Calculations on Rh₂Ge in P6̄2m, No. 189 with PBEsol yield a volume of 14.1 Å³ per atom. As measured, Rh2Ge (Pnma) has a volume of 13.73 Å³/atom (diffraction). With r²SCAN+rVV10, we obtain for In₂Te₂Se in R3̄m, No. 166 a shear modulus of 13 GPa and a Young's modulus of 35 GPa. Calculations on InSnBi in F-43m with r2SCAN yield a lowest optical phonon at the zone centre (negative if imaginary) of 65.35 cm⁻¹. With r²SCAN+rVV10, we obtain for CaLaAsTe in P4/mmm, No. 123 (face: (0 0 1)) a share of the equilibrium shape on {001} of 36 %. With r2SCAN, we obtain for ScNiSn₂ in Cmcm, No. 63 a formation energy of -0.40 eV per atom. With r2SCAN, we obtain for LuAg(SO₄)₂ in P2₁/m, No. 11 an electron mass (along b) of 0.50 m_e, an electron mass (along a) of 0.66 m_e and an electron mass (normal to the ab plane) of 0.92 m_e. With r²SCAN and HSE06, we obtain for CuZrTiO₅ in P2₁2₁2₁, No. 19 an elastic constant (C11) of 294 GPa, an elastic constant (C12) of 141 GPa, an elastic constant (C13) of 99.5 GPa, an elastic constant (C22) of 253 GPa, an elastic constant (C23) of 98.7 GPa and an elastic constant (C33) of 215 GPa. With r2SCAN, we obtain for TaFeSn₄ in P4/nbm, No. 125 a largest atomic moment of 2.66 μB, a magnetisation of 0.00 T, a size of the spin polarisation at Fermi level of 0.00 % and a lead of parallel spins over the best other order of -108 meV per magnetic atom. With r²SCAN+rVV10, we obtain for CsGd₂Ag₃Se₅ in Cmcm, No. 63 (for T = 300 K) a frequency below which heat is carried in 100 nm grains (50%) of 29 cm-1 and a frequency below which heat is carried in 100 nm grains (90%) of 71 cm-1. Calculations on Ba₂ZnSe₂F₂ in P4̄m2, No. 115 with r2SCAN yield an electron effective mass of 0.34 electron masses. Calculations on Li₃Ti₃SbTe₄ in R3m, No. 160 (double counting: fixed, bands: r2scan, kelvin: 600) with r²SCAN+DMFT at 600 K with a fixed double counting yield a magnetic ions' share of the states at the poorer edge of the gap by DMFT, taken as 0 if there is no gap or a wide band sets it of 0.00 %. With r²SCAN with HSE06 band edges, we obtain for a-HfSiO₄ with a largely disordered PtTi metal gate, with 4.5 interfacial O atoms per nm² (remark: a learned potential made the glass; doubtful) a hole barrier of 4.422 eV. With r2SCAN, we obtain for CaTi(PO₄)₂ in C2/m, No. 12 a bulk over shear modulus of 1.43, a longitudinal sound speed of 7.04 km/s, a transverse sound speed of 4.23 km/s, a mean sound speed of 4.68 km/s, a Debye temperature of 605 K and a minimum lattice thermal conductivity of 1.6 W/(m K). Calculations on CaMg4O5 in C2/m with HSE06 yield a computed band gap of 6.08 eV. Calculations on C4H3BrO4 in P-1 with r²SCAN+rVV10 yield an energy above hull of 200 meV/atom, a cohesive energy of 4.89 eV/atom and a density of 2.36 g/cm³. Calculations on tetragonal BiOF (001) grown on tetragonal TmOI (001) with r²SCAN+rVV10 with HSE06 band edges (remark: 4f levels left out) yield a valence offset (film less substrate) of -0.74 eV. With PBEsol, we obtain for USn in R3̄m, No. 166 (+1.6% uniaxial deformation along [0001]) a volume of 22.9 Å³ per atom. Calculations on CaTaNO₂ in Pmc2₁, No. 26 with LAK (remark: doubtful: it includes the strain energy of another functional's geometry) yield a formation energy of -2.70 eV per atom. Calculations on ZnZr₆N₃ in P2₁/m, No. 11 with r2SCAN yield an elastic constant (C44) of 86.9 GPa, an elastic constant (C55) of 72.5 GPa, an elastic constant (C66) of 78.4 GPa, an elastic constant (C15) of -5.1 GPa, an elastic constant (C25) of 15.4 GPa and an elastic constant (C35) of -15.1 GPa. With r2SCAN, we obtain for FeCo3 in P4/nmm a site moments (Fe) of 2.99 μB. With r²SCAN+rVV10, we obtain for C18H38N4O8 in P-1 a distance to the next valence band of 0.00 eV. Calculations on a (001) slab of rubidium-intercalated graphite (RbC₈) with the study of adsorption in HSE06 (starting from r²SCAN's structures) yield an adsorption energy of O by HSE06 of 1.809 eV. With r²SCAN+rVV10 with HSE06 band edges, we obtain for Sn on Bi's site in BiSbTe3 in P2/m (in the growth that favours it most) a formation energy with Fermi level at valence band top (charge 0) of 0.27 eV and a formation energy with Fermi level at valence band top (charge -1) of 0.28 eV. Calculations on p-type conduction in layered antiperovskite Li₇O₂Br₃ with r²SCAN with spin–orbit coupling yield a highest power factor over relaxation time (300 K) of 18 ×10¹⁰ W/(m K² s), a highest power factor over relaxation time (600 K) of 36 ×10¹⁰ W/(m K² s) and a highest power factor over relaxation time (900 K) of 39 ×10¹⁰ W/(m K² s).